Computed values

NaCuNi3O8 [P63/mmc] | r²SCAN+U | calculated electronic band gap 1.1 eV
SnTiF6 [Fm-3m] | DFT (r2SCAN) | calculated electronic band gap 2.7 eV
Y4AsS3 [I4/mmm] | DFT (r2SCAN) | calculated electronic band gap 0.0 eV
Ag2HgSiSe3Te [Cm], (010) surface, t_film = 12.5 Å | HISS+SOC | calculated electronic band gap 1.9 eV
Lu2O3 [Immm] | PBE0 | calculated electronic band gap 4.7 eV [observed: Lu2O3 (Ia-3): band gap = 5.5 eV (optical edge)]
NaLiSc2S4 [P3m1] | sX-LDA | calculated electronic band gap 2.2 eV
Ba2IrAl [R3m] | DFT-PBEsol | calculated electronic band gap 0.0 eV
Sr3TiO5 [P4/ncc] | r²SCANh | calculated electronic band gap 4.7 eV
In5GaP3As3 [Cm] | hybrid DFT (HSE06) | calculated electronic band gap 1.0 eV
Zr2Ni17 [R-3m] | DFT (r2SCAN) | calculated electronic band gap 0.0 eV
Ti2Hf3CN4 [P-6m2] | rev-vdW-DF2 | calculated electronic band gap 0.0 eV
Sc2ZnSb [Amm2] | DFT (r2SCAN) | calculated electronic band gap 0.0 eV
Ba2Te3 [I41/amd] | hybrid DFT (HSE06) | calculated electronic band gap 0.0 eV
Be2V2O7 [P-1] | hybrid DFT (HSE06) | calculated electronic band gap 3.4 eV
Li2OsO4 [P-1] | hybrid DFT (HSE06) | calculated electronic band gap 1.9 eV
Pb3Se2I2 [C2/m] | hybrid DFT (HSE06) | calculated electronic band gap 1.7 eV